Computed values

r2SCAN+U+rVV10 predicts that Fe$_2$GaCl$_8$ [Cm, monoclinic] has a fully spin-polarised energy range at the top of the valence band of 0.52 eV and an energy of the other spin channel's band edge above the conduction band minimum of 1.77 eV. r2SCAN+rVV10 predicts that Al$_2$Te$_2$Se [Imm2, orthorhombic] has an electron effective mass of 0.43 m₀. DFT-r2SCAN predicts that Y$_3$PdAg$_2$ [P-3m1, trigonal] has a volumetric mass density of 7.093 g/cm^3, an average distance from each atom to its closest neighbor of 3.076 Å, a unit-cell parameter a of 5.061 Å, a cell parameter along the c axis of 6.215 Å and a mean distance d$_{avg}$ of the 8 nearest atoms from the Pd site of 3.085 Å. r2SCAN with spin–orbit coupling gives MgGe$_2$Te$_3$ [Immm, orthorhombic] a valence-band spin splitting Δ$_v$ of 0.00 meV, a spin-splitting parameter α of the valence band of 0.00 eV Å, a spin-splitting energy ΔE (CB) of 0.00 meV and a k-linear conduction-band spin-splitting coefficient of 0.00 eV Å. DFT-HSE06 gives Ag$_2$SbTeSe$_4$ [C2/c, monoclinic] a theoretical bandgap of 0.00 eV. DFT-r2SCAN predicts that the (01-12) surface of AgRuO3 [R-3] (ending in O over Ru) has a γ$_{surf}$ of 1.00 J/m^2. DFT-HSE06 predicts that Ca$_2$PdCl$_8$ [C2/m, monoclinic] has a theoretical min. direct gap of 2.22 eV and a theoretical band-gap energy (incl. SOC) of 2.04 eV. DFT-r2SCAN gives NASICON-type RbSn$_2$(PO$_4$)$_3$ a cell volume per atom of 13.4 A^3/atom. In the lab, it shows a volume of 13.39 Å³/atom (293 K, diffraction).